| Formula | Symmetry | Method | Result | measured |
|---|---|---|---|---|
| Ag1 Ga5 Mg4 | P4/mmm | r2SCAN | modulus of rigidity (G) 23.3 GPa; E 61.9 GPa; Poisson's ratio ν 0.33; density 5.11 g/cm³; K 60.2 GPa; universal anisotropy index A^U 0.59 | - |
| Hf1 Nb6 Sn6 | P6/mmm | r2SCAN | modulus of rigidity (G) 79.5 GPa; E 195 GPa; Poisson's ratio ν 0.23; density 8.83 g/cm³; K 119 GPa; universal anisotropy index A^U 0.07 | - |
| Br6 Cs2 Hg1 In1 | Fm-3m | r²SCAN+rVV10 | modulus of rigidity (G) 11 GPa; E 30 GPa | - |
| Ba8 Ca2 Sr1 | C2/m | r2SCAN | modulus of rigidity (G) 5.3 GPa; E 13.5 GPa; Poisson's ratio ν 0.27; density 3.09 g/cm³; K 9.7 GPa; universal anisotropy index A^U 2.6 | - |
| Ir1 O6 Sr1 Te1 | P-31c | r2SCAN | modulus of rigidity (G) 46.2 GPa; E 121 GPa; Poisson's ratio ν 0.31; density 6.51 g/cm³; K 94.0 GPa; universal anisotropy index A^U 0.92 | - |
| GaSnSe2 | I4/mcm | r²SCAN+rVV10 | modulus of rigidity (G) 14.7 GPa; E 39.2 GPa; Poisson's ratio ν 0.34; density 5.51 g/cm³; K 40.3 GPa; universal anisotropy index A^U 1.4 | - |
| double perovskite Sr2SmSbO6 | - | r2SCAN | modulus of rigidity (G) 71.6 GPa; E 184 GPa; Poisson's ratio ν 0.28; density 6.21 g/cm³; K 141 GPa; universal anisotropy index A^U 0.24 | Sr2SmSbO6 (tetragonal): density = 6.26 g/cm³ |
| Ba2Ni(BO3)2 | C2/m | r²SCAN+U | modulus of rigidity (G) 29.0 GPa; E 79.3 GPa; Poisson's ratio ν 0.37; density 5.50 g/cm³; K 84.2 GPa; universal anisotropy index A^U 9.6 | - |
| Sr3Mg2P4 | C2/m | r2SCAN | modulus of rigidity (G) 35.6 GPa; E 87.3 GPa; Poisson's ratio ν 0.22; density 3.27 g/cm³; K 52.7 GPa; universal anisotropy index A^U 0.26 | - |
| perovskite cerium scandate | - | r²SCAN+U | modulus of rigidity (G) 85.3 GPa; E 219 GPa; Poisson's ratio ν 0.28; density 5.89 g/cm³; K 169 GPa; universal anisotropy index A^U 0.05 | bulk modulus = 177 GPa (orthorhombic perovskite, 300 K, synchrotron powder XRD) |
| As5 Br4 Ga5 H5 I1 | Cm | r²SCAN+rVV10 | modulus of rigidity (G) 16 GPa; E 40 GPa | - |
| farringtonite-type cobalt(II) phosphate | P21/c | r²SCAN+U | modulus of rigidity (G) 35 GPa; E 92 GPa | - |
| LaRhCuZn | R3m | r2SCAN | modulus of rigidity (G) 26.6 GPa; E 72.1 GPa; Poisson's ratio ν 0.35; density 7.87 g/cm³; K 82.7 GPa; universal anisotropy index A^U 0.21 | - |
| Fe6 In1 Sn1 | P-6m2 | r2SCAN | modulus of rigidity (G) 47 GPa; E 124 GPa | - |
| Fe1 Ge1 Ni2 | Fm-3m | r2SCAN | modulus of rigidity (G) 44 GPa; E 122 GPa | - |
| As2 Se1 | P-3m1 | r²SCAN+rVV10 | modulus of rigidity (G) 25.2 GPa; E 62.4 GPa; Poisson's ratio ν 0.24; density 5.54 g/cm³; K 28.9 GPa; universal anisotropy index A^U 3.5 | - |